Compound & Symmetry & Case & experimental value & Theory & Remark & Result \\
\hline
Ca-Ga compound Ca3Ga2 & Immm & - & - & r2SCAN & - & energy above hull (E_hull) 21 meV per atom; crystal binding energy relative to isolated atoms 2.83 eV atom⁻¹; electronic density of states at the Fermi level N(E_F) 0.43 per eV per atom; band-structure Sommerfeld coefficient γ_band 5.10 mJ/(mol K²); ρ_calc 3.18 g cm⁻³ \\
Sr-Al compound SrAl & Pmmn & - & SrAl (phase not stated): density = 2.782 g/cm³ (X-ray density) & r2SCAN & - & energy above hull (E_hull) 15 meV per atom; crystal binding energy relative to isolated atoms 2.94 eV atom⁻¹; electronic density of states at the Fermi level N(E_F) 0.42 per eV per atom; band-structure Sommerfeld coefficient γ_band 2.00 mJ/(mol K²); ρ_calc 3.14 g cm⁻³ \\
hafnium chromium phosphide (HfCrP) & Pnma & (001)-oriented surface, t_film = 3.7 Å & - & PBEsol+DMFT & - & Sommerfeld constant 10.848 mJ/(mol K²) \\
Sr-Pd-Bi compound Sr2Pd2Bi3 & Cmcm & - & - & r²SCAN+rVV10 & - & energy above hull (E_hull) 45 meV per atom; crystal binding energy relative to isolated atoms 3.62 eV atom⁻¹; electronic density of states at the Fermi level N(E_F) 0.33 per eV per atom; band-structure Sommerfeld coefficient γ_band 5.46 mJ/(mol K²); ρ_calc 8.76 g cm⁻³; SOC-corrected formation energy -0.675 eV atom⁻¹ \\
La2PN & P2/c & - & - & r2SCAN & - & C_V at 50 K 26.8 J/(mol K); C_V at 100 K 56.4 J/(mol K); C_V at 200 K 82.4 J/(mol K); C_V at 298 K 91.2 J/(mol K); C_V at 600 K 97.6 J/(mol K); C_V at 1000 K 98.8 J/(mol K) \\
hafnium titanium carbide (Hf2TiC3) & P-3m1 & - & - & r²SCAN+DMFT at 600 K with a fixed double counting & - & proportion of states on the magnetic ions at the poorer edge of the DMFT band gap, defined as 0 if the gap is absent or set by a broad band 0.00 %; electronic heat capacity coefficient by DMFT 1.818 mJ/(mol K²) \\
yttrium silver silicide (YAg4Si2) & Cmmm & - & - & r2SCAN & - & energy above hull (E_hull) 25 meV per atom; crystal binding energy relative to isolated atoms 3.84 eV atom⁻¹; electronic density of states at the Fermi level N(E_F) 0.29 per eV per atom; band-structure Sommerfeld coefficient γ_band 4.76 mJ/(mol K²); ρ_calc 7.57 g cm⁻³ \\
calcite-type indium orthoborate (InBO3) & - & - & - & PET-OMAD-S (machine-learned potential) & - & α_V/3 (300 K) 4.419 ×10⁻⁶ K⁻¹; Grüneisen constant γ at 300 K 0.798; heat capacity C_p at 300 K 81.45 J/(mol K); third-law entropy at 298.15 K 79.85 J/(mol K) \\
Sc3Ru4Sb & R-3m & - & - & r2SCAN & - & energy above hull (E_hull) 13 meV per atom; crystal binding energy relative to isolated atoms 5.58 eV atom⁻¹; electronic density of states at the Fermi level N(E_F) 0.59 per eV per atom; band-structure Sommerfeld coefficient γ_band 11.04 mJ/(mol K²); ρ_calc 8.46 g cm⁻³; SOC-corrected formation energy -0.594 eV atom⁻¹ \\
lanthanum palladium arsenide (La2Pd8As) & Amm2 & - & - & r2SCAN & - & energy above hull (E_hull) 0.0 meV per atom; crystal binding energy relative to isolated atoms 4.72 eV atom⁻¹; electronic density of states at the Fermi level N(E_F) 0.41 per eV per atom; band-structure Sommerfeld coefficient γ_band 10.8 mJ/(mol K²); ρ_calc 9.60 g cm⁻³ \\
SrCo2Al3 & Cmcm & - & - & r2SCAN & - & energy above hull (E_hull) 121 meV per atom; crystal binding energy relative to isolated atoms 3.99 eV atom⁻¹; electronic density of states at the Fermi level N(E_F) 0.55 per eV per atom; band-structure Sommerfeld coefficient γ_band 7.86 mJ/(mol K²); ρ_calc 4.54 g cm⁻³ \\
MgCuP & P4/nmm & - & - & PET-OMAD-S (machine-learned potential) & - & lowest zone-center optical phonon frequency (negative if imaginary) 116.6 cm^-1; α_V/3 (300 K) 21.20 ×10⁻⁶ K⁻¹; in-plane (⊥ c) coefficient of linear thermal expansion at 300 K 19.53 ×10⁻⁶ K⁻¹; linear thermal expansion coefficient parallel to the c axis at 300 K 24.55 ×10⁻⁶ K⁻¹; Grüneisen constant γ at 300 K 2.298; heat capacity C_p at 300 K 71.82 J/(mol K) \\
rubidium copper trichloride (RbCuCl3) & I4/mcm & - & - & PBEsol+DMFT & - & Sommerfeld constant 1.830 mJ/(mol K²) \\
thallium promethium iodide (TlPm2I2) & R-3m & - & - & r²SCAN+rVV10, harmonic, at constant volume & - & constant-volume heat capacity at 298 K (r2SCAN, harmonic approximation) 122.5 J/(mol K) \\
RhAl7 & P4/mmm & - & - & PBEsol & - & lowest zone-center optical phonon frequency (negative if imaginary) 79.60 cm^-1; α_V/3 (300 K) 16.86 ×10⁻⁶ K⁻¹; Grüneisen constant γ at 300 K 2.227; heat capacity C_p at 300 K 188.32 J/(mol K); third-law entropy at 298.15 K 219.28 J/(mol K) \\
TiGa & Cmcm & - & - & PBEsol+DMFT & - & Sommerfeld constant 4.166 mJ/(mol K²) \\
Hf2CuAs & P21/m & - & - & r2SCAN & - & energy above hull (E_hull) 9 meV per atom; crystal binding energy relative to isolated atoms 5.57 eV atom⁻¹; electronic density of states at the Fermi level N(E_F) 0.52 per eV per atom; band-structure Sommerfeld coefficient γ_band 4.88 mJ/(mol K²); ρ_calc 11.84 g cm⁻³; SOC-corrected formation energy -0.700 eV atom⁻¹ \\
lanthanum zirconate (La2Zr2O7) & Fd-3m & element: La & - & r²SCAN, harmonic & - & r2SCAN ratio of the top to the bottom of the first phonon gap (1 if gapless) 1.17; r2SCAN-calculated energy of zero-point motion 57.6 meV per atom; r²SCAN-calculated S_vib at 298 K 246 J/(mol K); lanthanum phonon band centre ω_av (r2SCAN) 126 cm^-1; mean force constant of La (r2SCAN) 182 N/m; 1D u_rms(La) at 0 K (r2SCAN) 0.0353 Å \\
W-Pt-Cu compound W4Pt5Cu & P4/mmm & - & - & r2SCAN & - & energy above hull (E_hull) 59 meV per atom; crystal binding energy relative to isolated atoms 6.62 eV atom⁻¹; electronic density of states at the Fermi level N(E_F) 0.57 per eV per atom; band-structure Sommerfeld coefficient γ_band 13.4 mJ/(mol K²); ρ_calc 19.76 g cm⁻³; SOC-corrected formation energy -0.190 eV atom⁻¹ \\
non-crystalline Fe0.71Zr0.11B0.18 & - & - & - & r2SCAN & a learned potential made the glass & phonon contribution to the entropy at 300 K 3.19 k_B per atom; zero-point energy (ZPE) 45.7 meV per atom \\
TiPtSe4 & P-3m1 & - & - & PBEsol+DMFT & - & Sommerfeld constant 3.816 mJ/(mol K²) \\
Ni3Ga4 with Cu substituted for 5 of the 24 Ni atoms & - & - & - & r2SCAN & - & volume change vs. the unreacted elements -14.9 %; formation enthalpy ΔH_f -0.333 eV/atom; E_hull (compound itself excluded from the hull) 0.046 eV/atom \\
cubic strontium chloride (SrCl2) & - & - & linear thermal expansion coefficient = 21 10⁻⁶/K (298 K), heat capacity = 79.19 J/(mol K) (298 K), standard entropy = 115 J/(mol K) (298.15 K, evaluated compilation) & PET-OMAD-S (machine-learned potential) & - & α_V/3 (300 K) 23.79 ×10⁻⁶ K⁻¹; Grüneisen constant γ at 300 K 1.816; heat capacity C_p at 300 K 74.91 J/(mol K); third-law entropy at 298.15 K 115.50 J/(mol K) \\
AgMgTe2 & Amm2 & - & - & r²SCAN+rVV10 & - & energy above hull (E_hull) 107 meV per atom; crystal binding energy relative to isolated atoms 2.95 eV atom⁻¹; electronic density of states at the Fermi level N(E_F) 0.39 per eV per atom; band-structure Sommerfeld coefficient γ_band 3.68 mJ/(mol K²); ρ_calc 6.10 g cm⁻³; SOC-corrected formation energy -0.449 eV atom⁻¹ \\